[r²SCAN] infinite-layer CuO2Sr [P4/mmm]: B/G = 1.67, v_l = 6.21 km s⁻¹, shear wave velocity = 3.58 km s⁻¹, average speed of sound = 3.98 km s⁻¹, Debye characteristic temperature = 501 K, lower limit of lattice thermal conductivity = 1.3 W/(m·K)
[r²SCAN] Sc4Se2Te [Cmcm] (remark: metallic, and in good metals electrons carry most of the heat): B/G = 2.49, v_l = 4.94 km s⁻¹, shear wave velocity = 2.53 km s⁻¹, average speed of sound = 2.83 km s⁻¹, Debye characteristic temperature = 300 K, lower limit of lattice thermal conductivity = 0.70 W/(m·K)
[r²SCAN] Zr2NiCu3Si4 [P-4m2] (remark: metallic, and in good metals electrons carry most of the heat): B/G = 1.88, v_l = 6.59 km s⁻¹, shear wave velocity = 3.67 km s⁻¹, average speed of sound = 4.09 km s⁻¹, Debye characteristic temperature = 505 K, lower limit of lattice thermal conductivity = 1.3 W/(m·K)
[r2SCAN+rVV10] SbSe2SnTe [P21/m] (remark: metallic, and in good metals electrons carry most of the heat): B/G = 2.56, v_l = 2.58 km s⁻¹, shear wave velocity = 1.31 km s⁻¹, average speed of sound = 1.46 km s⁻¹, Debye characteristic temperature = 139 K, lower limit of lattice thermal conductivity = 0.29 W/(m·K)
[r2SCAN+rVV10] K2P2Si [Ibam]: B/G = 2.10, v_l = 4.76 km s⁻¹, shear wave velocity = 2.57 km s⁻¹, average speed of sound = 2.87 km s⁻¹, Debye characteristic temperature = 286 K, lower limit of lattice thermal conductivity = 0.62 W/(m·K)
[r²SCAN] NiTi [P31m] (remark: metallic, and in good metals electrons carry most of the heat): B/G = 4.03, v_l = 5.71 km s⁻¹, shear wave velocity = 2.47 km s⁻¹, average speed of sound = 2.79 km s⁻¹, Debye characteristic temperature = 350 K, lower limit of lattice thermal conductivity = 1.1 W/(m·K); vs experiment: NiTi (P21/m): Debye temperature 356.5 K (polycrystal, calorimetric, relaxation calorimetry)
[r²SCAN] BaMgO5Y2 [Immm]: B/G = 1.70, v_l = 6.60 km s⁻¹, shear wave velocity = 3.79 km s⁻¹, average speed of sound = 4.21 km s⁻¹, Debye characteristic temperature = 524 K, lower limit of lattice thermal conductivity = 1.4 W/(m·K)
[r²SCAN] Au4Pd2Ti [C2/m] (remark: metallic, and in good metals electrons carry most of the heat): B/G = 3.38, v_l = 3.93 km s⁻¹, shear wave velocity = 1.81 km s⁻¹, average speed of sound = 2.04 km s⁻¹, Debye characteristic temperature = 239 K, lower limit of lattice thermal conductivity = 0.65 W/(m·K)
[r²SCAN] CaGe2IrRu [I-4m2] (remark: metallic, and in good metals electrons carry most of the heat): B/G = 1.87, v_l = 4.88 km s⁻¹, shear wave velocity = 2.73 km s⁻¹, average speed of sound = 3.03 km s⁻¹, Debye characteristic temperature = 345 K, lower limit of lattice thermal conductivity = 0.84 W/(m·K)
[r²SCAN] Cu2Ti5S10 [P-1] (remark: metallic, and in good metals electrons carry most of the heat): B/G = 1.94, v_l = 5.66 km s⁻¹, shear wave velocity = 3.13 km s⁻¹, average speed of sound = 3.49 km s⁻¹, Debye characteristic temperature = 401 K, lower limit of lattice thermal conductivity = 0.99 W/(m·K)
[r²SCAN] Al3B2Fe5 [P4/mbm] (remark: metallic, and in good metals electrons carry most of the heat): B/G = 2.72, v_l = 6.22 km s⁻¹, shear wave velocity = 3.09 km s⁻¹, average speed of sound = 3.47 km s⁻¹, Debye characteristic temperature = 468 K, lower limit of lattice thermal conductivity = 1.4 W/(m·K)
[r2SCAN+U] Mo2Nd2O7 [I41/a]: B/G = 2.21, v_l = 6.73 km s⁻¹, shear wave velocity = 3.57 km s⁻¹, average speed of sound = 3.99 km s⁻¹, Debye characteristic temperature = 502 K, lower limit of lattice thermal conductivity = 1.4 W/(m·K)
[r²SCAN] CaGe4Rh6 [P-6m2] (remark: metallic, and in good metals electrons carry most of the heat): B/G = 2.38, v_l = 5.57 km s⁻¹, shear wave velocity = 2.89 km s⁻¹, average speed of sound = 3.23 km s⁻¹, Debye characteristic temperature = 387 K, lower limit of lattice thermal conductivity = 1.0 W/(m·K)
[r²SCAN] FeLa2Sn4 [Amm2] (remark: metallic, and in good metals electrons carry most of the heat): B/G = 1.69, v_l = 3.87 km s⁻¹, shear wave velocity = 2.22 km s⁻¹, average speed of sound = 2.47 km s⁻¹, Debye characteristic temperature = 245 K, lower limit of lattice thermal conductivity = 0.51 W/(m·K)
[r2SCAN+rVV10] CsAgUTe3 [Cmcm]: B/G = 1.61, v_l = 2.60 km s⁻¹, shear wave velocity = 1.52 km s⁻¹, average speed of sound = 1.68 km s⁻¹, Debye characteristic temperature = 152 K, lower limit of lattice thermal conductivity = 0.29 W/(m·K)
[r²SCAN] B2LaN2Ni2Y [P4mm] (remark: metallic, and in good metals electrons carry most of the heat): B/G = 2.01, v_l = 6.56 km s⁻¹, shear wave velocity = 3.59 km s⁻¹, average speed of sound = 4.00 km s⁻¹, Debye characteristic temperature = 517 K, lower limit of lattice thermal conductivity = 1.4 W/(m·K)